Experimental results

Task: give the experimental result for SmNi2Ge2 (I4/mmm, 10 atoms per cell, single crystal, 295 K, single-crystal X-ray diffraction).
Answer: unit cell volume 165.2 Å³